| formula | space group | system | functional | remark | result | measured |
|---|---|---|---|---|---|---|
| Ba4Ta2O9 | P63/m | F on O's site, site 6h at 0.47 0.05 0.25 | r2SCAN with HSE06 band edges | - | unpaired electrons (charge +1) 0.00; unpaired electrons (charge 0) 1; unpaired electrons (charge -1) 0.00 | - |
| Cs$_2$HgIn$_2$Cl$_6$ | P$\bar{1}$ | - | r2SCAN+rVV10 | - | quadrupole coupling size (In) 292 MHz; highest NQR line (In) 48.4 MHz | - |
| La$_2$Mg$_3$Co$_2$Al | Cm | - | DFT (r2SCAN) | - | interband ε2 (3 eV) 13; interband ε2 (5 eV) 5.5 | - |
| Mn$_2$OF$_2$ | P1 | - | r2SCAN+U | - | electron effective mass 0.48 m_e | - |
| Mg$_2$HgCdS$_4$ | I$\bar{4}$2m | conduction electrons | r2SCAN with spin–orbit coupling | - | Seebeck coefficient at 900 K (doping 1e+18 per cm³) -447 μV/K; Seebeck coefficient at 900 K (doping 1e+19 per cm³) -254 μV/K; Seebeck coefficient at 900 K (doping 1e+20 per cm³) -98 μV/K | - |
| BiO(IO3) | Pca21 | F on O's site, site 4a at 0.24 0.0 0.74, in equilibrium with the phases into which the crystal would decompose | r2SCAN+rVV10 with HSE06 band edges | - | formation energy with Fermi level at valence band top (charge +1) -1.05 eV; formation energy with Fermi level at valence band top (charge 0) 2.48 eV; formation energy with Fermi level at valence band top (charge -1) 4.27 eV | - |
| Ba3SiSe5 | Pnma | - | r2SCAN+rVV10 | - | energy above hull 0.0 meV/atom; cohesive energy 4.65 eV/atom; density 5.10 g/cm³ | density 5.035 g/cm³ (orthorhombic, calculated from X-ray cell) |
| AgIn$_5$S$_4$Se$_4$ | P$\bar{4}$2m | As substitutional on Se ($\mathrm{As_{Se}}$), 1-in-8 replacement | DFT (r2SCAN) | doubtful: the k-mesh, or the interpolation on it, may be too coarse | net spin moment of the cell 0.332 μB; largest spin moment on one atom 0.085 μB | - |
| TiNi$_{14}$Ga | P4/mmm | - | DFT (r2SCAN) | - | volume 10.9 Å³/atom | - |
| SC16 GaAs | - | Te substitutional on Ga ($\mathrm{Te_{Ga}}$), 1-in-32 replacement | DFT (r2SCAN) | doubtful | substitution energy 2.14 eV | - |
| Cu$_2$Mg$_2$(PO$_4$)$_2$(OH)$_2$·5H$_2$O | C2/c | - | hybrid DFT (HSE06) | - | sizes of the largest moments within atomic spheres (Cu) 0.76 μB | - |
| ZnWO$_4$(010) (wolframite structure)/Cd(0001) interface | - | - | r2SCAN+rVV10 | this method failed a lab check: a work of adhesion's change between two substrates | work of separation 0.490 J/m²; work of adhesion (at most twice the metal's surface energy) 0.493 J/m²; contact angle 85.8 degrees | - |
| Rb$_3$BaZn$_2$F$_9$ | P$\bar{3}$m1 | - | DFT (r2SCAN) | - | field gradient Vzz (Ba) -20.8 ×10²¹ V/m²; field gradient's asymmetry (Ba) 0.00; quadrupole coupling size (Ba) 119 MHz; highest NQR line (Ba) 59.4 MHz; field gradient Vzz (Zn) 0.52 ×10²¹ V/m²; field gradient's asymmetry (Zn) 0.00 | - |
| La$_2$MgCoAl | P4/mmm | - | DFT (r2SCAN) | - | interband ε2 (3 eV) 9.2; interband ε2 (5 eV) 5.2 | - |
| Li$_4$NiWO$_6$ | C2 | - | r2SCAN+U | - | magnetisation 0.22 T | - |
| Sc$_3$RhPd$_2$Ga$_3$ | P$\bar{6}$2m | - | SevenNet-0 (machine-learned potential) | - | bulk modulus 114 GPa | - |
| Ag2BiScS4 | P2/m | - | DFT (r2SCAN) | - | electron effective mass 0.29 m_e | - |
| LaCu$_2$AlSi | P4/nmm | - | DFT (r2SCAN) | - | interband ε2 (3 eV) 13; interband ε2 (5 eV) 9.2 | - |
| Ca2In2S5 | P-3m1 | -1.6% biaxial strain in the (0001) plane | r2SCAN+D3(BJ) | without LO-TO splitting | highest zone-center phonon 430 cm-1 | - |
| ZnFeO$_2$ | Cm | - | r2SCAN+U | - | shear modulus 24 GPa; Young's modulus 67 GPa | - |
| MgZr2Mo | P4/mmm | neutral Mg vacancy, 32-atom cell | DFT-PBEsol | - | density of states within about 0.4 eV of the Fermi level 0.939 states/eV per atom | - |
| Sr2PdF6 | Cmce | - | DFT (r2SCAN) | - | elastic constant (C11) 128 GPa; elastic constant (C12) 55.3 GPa; elastic constant (C13) 55.2 GPa; elastic constant (C22) 97.7 GPa; elastic constant (C23) 55.8 GPa; elastic constant (C33) 98.4 GPa | - |
| Hg$_2$Zn$_4$S$_3$Se$_3$ | P3m1 | - | DFT-PBEsol | - | lowest optical phonon at the zone centre (negative if imaginary) 21.63 cm⁻¹ | - |
| Rh$_2$PtZn | C2/m | - | hybrid DFT (HSE06) | - | calculated band gap 0.00 eV | - |
| Ge2ON2 | Cmc21 | - | DFT (r2SCAN) | - | electron Frohlich coupling 0.915; electron polaron binding 75 meV; electron polaron mass 0.38 m_e; hole Frohlich coupling 2.56; hole polaron binding 217 meV; mean longitudinal polar phonon 81 meV | - |
| ZrO$_2$(210) (polar orthorhombic hafnia structure)/NiAl(110) interface | - | - | r2SCAN+rVV10 | this method failed a lab check: a work of adhesion's change between two substrates | work of separation 1.15 J/m²; work of adhesion (at most twice the metal's surface energy) 1.15 J/m²; contact angle 115 degrees | - |
| N substituting for Si at the Ti$_5$Si$_3$(10$\bar{1}$1)/Si(001) interface | - | 1.69×10¹⁴/cm² | hybrid DFT (HSE06) | another sort of site lies lower; an idealized interface; the same calculation in r2SCAN failed its lab check | electron barrier 0.20 eV; hole barrier 0.95 eV | - |
| MgZnGeO$_4$ | Imma | - | DFT (r2SCAN) | - | electrons per atom (filled shells, Zn 3d) 9.9; band centre from the valence band top (filled shells, Zn 3d) -4.27 eV; electrons per atom (filled shells, Ge 4s) 0.5; band centre from the valence band top (filled shells, Ge 4s) -7.66 eV; electrons per atom (filled shells, Ge 4p) 1.0; band centre from the valence band top (filled shells, Ge 4p) -4.51 eV | - |
| BaFeO$_3$ | Pm$\bar{3}$m | biaxially strained by -0.75% in the (001) plane | BEEF-vdW | - | lowest optical phonon at the zone centre (negative if imaginary) -29.54 cm⁻¹ | - |
| SrPdCu$_2$ | R$\bar{3}$m | - | hybrid DFT (HSE06) | doubtful: it includes the strain energy of another functional's geometry | formation energy -0.28 eV/atom | - |
| Tl$_2$NiAs$_2$O$_6$ | P$\bar{1}$ | - | r2SCAN+U+rVV10 | - | volume 16.6 Å³/atom | - |
| ScTi$_3$N$_4$ | Cmmm | - | DFT (r2SCAN) | - | plasma frequency 5.97 eV; rms Fermi velocity 5.93 ×10⁵ m/s; resistivity times mean free path 8.60 ×10⁻¹⁶ Ω m²; lowest plasma frequency 5.92 eV; highest plasma frequency 6.03 eV; resistivity times mean free path along best axis 8.47 ×10⁻¹⁶ Ω m² | Ti0.75Sc0.25N (alloy, Fm-3m): plasma energy 6.7 eV (film, spectroscopic ellipsometry) |